Computed values

1. Li2PtSb (F-43m), element: Sb: PBEsol, harmonic, at constant volume constant-volume heat capacity at 298 K (PBEsol, harmonic approximation) 89.2 J/(mol K)
2. rhombohedral lithium magnesium phosphide (Li$_{4}$MgP$_{2}$) (R3m): PBEsol, quasi-harmonic to first order, at constant pressure, with the electrons' part, if any heat capacity at constant pressure at 300 K by PBEsol 152.6 J/(mol K)
3. chalcopyrite InLiTe$_{2}$: PBEsol direction-averaged CLTE at 300 K 7.688 ×10⁻⁶ K⁻¹, Grüneisen constant γ at 300 K 0.497, heat capacity at 300 K under constant pressure 94.04 J/(mol K), S_298.15 165.64 J/(mol K)
4. cubic SrCl$_{2}$: PBEsol wavenumber of the lowest-lying optical phonon at the Brillouin zone centre (negative if imaginary) 140.8 cm^-1, direction-averaged CLTE at 300 K 23.24 ×10⁻⁶ K⁻¹, Grüneisen constant γ at 300 K 1.835, heat capacity at 300 K under constant pressure 74.76 J/(mol K), S_298.15 114.21 J/(mol K) [measured: linear thermal expansion coefficient = 24.2 10⁻⁶/K (300 K, cast, smoothed values, fused quartz push-rod dilatometry), heat capacity = 76.08 J/(mol K) (298.46 K), standard entropy = 114.85 J/(mol K) (α, 298 K)]
5. rhombohedral copper sulfide (CuS) (R$\bar{3}$m): PET-MAD, harmonic, on a structure that the potential relaxed and DFT didn't first phononic band gap edge ratio from a machine-learned interatomic potential (upper/lower, 1 when there is no gap) 1.05, vibrational zero-point energy calculated with a machine learning force field 36.7 meV/atom, S$_{vib}$ (298 K, MLIP) 66.4 J/(mol K) [measured: CuS (hexagonal, P63/mmc): standard entropy = 66.5 J/(mol K) (298 K)]
6. wurtzite MgSe (P63mc): PBEsol wavenumber of the lowest-lying optical phonon at the Brillouin zone centre (negative if imaginary) 53.74 cm^-1, direction-averaged CLTE at 300 K 4.018 ×10⁻⁶ K⁻¹, Grüneisen constant γ at 300 K 0.395, heat capacity at 300 K under constant pressure 46.08 J/(mol K), S_298.15 66.86 J/(mol K) [measured: MgSe (phase not stated): standard entropy = 62.8 J/(mol K) (298 K); MgSe (rock salt, Fm-3m): heat capacity = 47.98 J/(mol K) (298 K)]
7. zinc-blende ZnSe, at 1 GPa: PET-OMAD-S (machine-learned potential) direction-averaged CLTE at 300 K 6.443 ×10⁻⁶ K⁻¹, Grüneisen constant γ at 300 K 0.726, heat capacity at 300 K under constant pressure 47.42 J/(mol K), S_298.15 72.16 J/(mol K) [measured: ZnSe (F-43m) at ambient pressure: linear thermal expansion coefficient = 7.2 10⁻⁶/K (CVD), Grüneisen parameter = 0.75 (high-temperature value, thermal expansion), heat capacity = 49 J/(mol K) (300 K), standard entropy = 16.8 cal/(mol K) (298 K)]
8. cubic Rh (Fm$\bar{3}$m), at 10 GPa: PBEsol direction-averaged CLTE at 300 K 6.343 ×10⁻⁶ K⁻¹, Grüneisen constant γ at 300 K 2.175, heat capacity at 300 K under constant pressure 24.32 J/(mol K), S_298.15 29.14 J/(mol K) [measured: Rh (Fm-3m) at ambient pressure: heat capacity = 24.98 J/(mol K) (298 K), standard entropy = 31.6 J/(mol K) (298.15 K); Rh (fcc, Fm-3m) at ambient pressure: linear thermal expansion coefficient = 8.3 10⁻⁶/K (293 to 373 K), Grüneisen parameter = 2.3 (293 K)]
9. zinc-blende BeSe (F$\bar{4}$3m): PBEsol direction-averaged CLTE at 300 K 6.761 ×10⁻⁶ K⁻¹, Grüneisen constant γ at 300 K 0.835, heat capacity at 300 K under constant pressure 39.54 J/(mol K), S_298.15 43.34 J/(mol K)
10. Mo5Re3 (P-4m2): PBEsol, harmonic edge ratio ν$_{high}$/ν$_{low}$ of the lowest-frequency vibrational band gap calculated with PBEsol (1 if no gap opens) 1, phonon zero-point energy (ZPE) with the PBEsol functional 29.8 meV/atom, PBEsol vibrational entropy S$_{vib}$ at 298 K 268.8 J/(mol K)
11. Mg8Si3Ge (Pm-3m): PBEsol direction-averaged CLTE at 300 K 14.32 ×10⁻⁶ K⁻¹, Grüneisen constant γ at 300 K 1.341, heat capacity at 300 K under constant pressure 276.6 J/(mol K), S_298.15 319.7 J/(mol K)
12. Pb3Se2Te (P-3m1): PET-OMAD-S (machine-learned potential) wavenumber of the lowest-lying optical phonon at the Brillouin zone centre (negative if imaginary) 41.94 cm^-1, direction-averaged CLTE at 300 K 24.30 ×10⁻⁶ K⁻¹, CTE perpendicular to c at 300 K 27.97 ×10⁻⁶ K⁻¹, linear thermal expansion coefficient parallel to the c axis at 300 K 16.97 ×10⁻⁶ K⁻¹, Grüneisen constant γ at 300 K 2.409, heat capacity at 300 K under constant pressure 155.64 J/(mol K)
13. cubic intermetallic LiAg$_{3}$ (Pm$\bar{3}$m): PBEsol direction-averaged CLTE at 300 K 18.78 ×10⁻⁶ K⁻¹, Grüneisen constant γ at 300 K 1.964, heat capacity at 300 K under constant pressure 97.36 J/(mol K), S_298.15 144.84 J/(mol K)
14. cubic cobalt phosphide (Co$_{2}$P) (Fm$\bar{3}$m): PBEsol, harmonic, at constant volume constant-volume heat capacity at 298 K (PBEsol, harmonic approximation) 63.0 J/(mol K) [measured: Co2P (Pnma): heat capacity = 64.8 J/(mol K) (298 K)]
15. orthorhombic La$_{2}$SeS$_{2}$ (Pnma): a learned potential, harmonic, on a structure that the potential relaxed and DFT didn't first phononic band gap edge ratio from a machine-learned interatomic potential (upper/lower, 1 when there is no gap) 1, vibrational zero-point energy calculated with a machine learning force field 29.6 meV/atom, S$_{vib}$ (298 K, MLIP) 173.5 J/(mol K)
16. Mg4H3F5 (Imm2): PBEsol average high-frequency dielectric constant 2.459, direction-averaged CLTE at 300 K 9.445 ×10⁻⁶ K⁻¹, Grüneisen constant γ at 300 K 0.800, heat capacity at 300 K under constant pressure 205.0 J/(mol K), S_298.15 192.1 J/(mol K), directionally averaged long-wavelength refractive index 1.568
17. cubic intermetallic LuCu$_{4}$Ga (F$\bar{4}$3m): PBEsol, quasi-harmonic to first order, at constant pressure, with the electrons' part, if any heat capacity at constant pressure at 300 K by PBEsol 147.0 J/(mol K)
18. orthorhombic calcium zinc silicide (Ca$_{2}$ZnSi$_{3}$) (Imm2): PET-OMAD, harmonic, at constant volume, on a structure that the potential relaxed and DFT didn't lattice specific heat C$_{v}$ at 298 K (harmonic phonons, ML potential) 134.4 J/(mol K)
19. orthorhombic molybdenum nickel aluminum boride (Mo$_{4}$Ni$_{3}$Al$_{5}$B$_{4}$) (Pmmm): PBEsol, quasi-harmonic to first order, at constant pressure, with the electrons' part, if any heat capacity at constant pressure at 300 K by PBEsol 331 J/(mol K)
20. hexagonal palladium arsenide (Pd$_{2}$As) (P$\bar{6}$2m), temperature: 300: PET-OMAD, anharmonic (SCPH), at 300 K, on a structure that the potential relaxed and DFT didn't MLIP-based SCPH volume V at T = 300 K 15.25 Å3/atom, SCPH vibrational entropy S$_{vib}$ at 300 K (MLIP) 118.8 J/(mol K) [measured: Pd2As (Cmc21): volume = 14.98 Å³/atom (diffraction)]
21. cubic FeSrO$_{3}$: r2SCAN+U, harmonic ratio of upper to lower edge of the lowest phonon band gap (r2SCAN+U, 1 if no gap) 1, zero-point energy (r2SCAN+U) 53.3 meV/atom, lattice vibrational entropy at 298 K from r²SCAN+U harmonic phonons 110.0 J/(mol K)
22. AlB2-type YB$_{2}$: PET-OMAD-S (machine-learned potential) wavenumber of the lowest-lying optical phonon at the Brillouin zone centre (negative if imaginary) 349.3 cm^-1, direction-averaged CLTE at 300 K 7.388 ×10⁻⁶ K⁻¹, CTE perpendicular to c at 300 K 7.933 ×10⁻⁶ K⁻¹, linear thermal expansion coefficient parallel to the c axis at 300 K 6.296 ×10⁻⁶ K⁻¹, Grüneisen constant γ at 300 K 1.347, heat capacity at 300 K under constant pressure 54.57 J/(mol K) [measured: linear thermal expansion coefficient = 8.5 10⁻⁶/K (along c, 300 to 900 K), linear thermal expansion coefficient = 9.4 10⁻⁶/K (in the basal plane, 300 to 900 K), linear thermal expansion coefficient = 8.5 10⁻⁶/K (along c, 300 to 900 K)]
23. tetragonal sodium iridium silicide (NaIr$_{2}$Si$_{2}$) (I4/mmm): a learned potential, harmonic, on a structure that the potential relaxed and DFT didn't first phononic band gap edge ratio from a machine-learned interatomic potential (upper/lower, 1 when there is no gap) 1.06, vibrational zero-point energy calculated with a machine learning force field 44.3 meV/atom, S$_{vib}$ (298 K, MLIP) 134.0 J/(mol K)
24. B2 BeRh: r2SCAN, harmonic, at constant volume harmonic heat capacity C$_{V}$ at 298 K (r2SCAN) 41.2 J/(mol K)